Experimental results

BaBeF4 (Pnma, 24 atoms per cell, diffraction) by measurement -> volume of the conventional unit cell 332.7 Å³
Sr2RuO4 (K2NiF4 type, tetragonal, I4/mmm, Z = 2, powder, diffraction) by measurement -> volume of the conventional unit cell 190.9 Å³
C8H7CdFO6 (P-1, 46 atoms per cell, 294 K, diffraction) by measurement -> volume of the conventional unit cell 471.9 Å³
CuInTe2 (chalcopyrite, I-42d, 16 atoms per cell) by measurement -> volume of the conventional unit cell 475.5 Å³
Rb3Nb2AsSe11 (Cc, 68 atoms per cell, diffraction) by measurement -> volume of the conventional unit cell 1980 Å³
SnO2 (P42/mnm, 6 atoms per cell, powder, X-ray diffraction) by measurement -> volume of the conventional unit cell 71.07 Å³
CuCl (P63mc, 4 atoms per cell, high-temperature form, above 412 C) by measurement -> volume of the conventional unit cell 85 Å³
InAs (F-43m, 8 atoms per cell) by measurement -> volume of the conventional unit cell 221.8 Å³
Ni (Fm-3m, 4 atoms per cell) by measurement -> volume of the conventional unit cell 43.61 Å³
Co3TeO6 (R3, hexagonal axes, Z = 3, 300 K, neutron powder diffraction) by measurement -> volume of the conventional unit cell 321.6 Å³
EuNiGe3 (BaNiSn3 type, I4mm, Z = 2, polycrystal) by measurement -> volume of the conventional unit cell 186.1 Å³
B5H9N (Pnma, 120 atoms per cell, 9 K, diffraction) by measurement -> volume of the conventional unit cell 937.9 Å³
HoNiAl (P-62m, Z = 3) by measurement -> volume of the conventional unit cell 161.8 Å³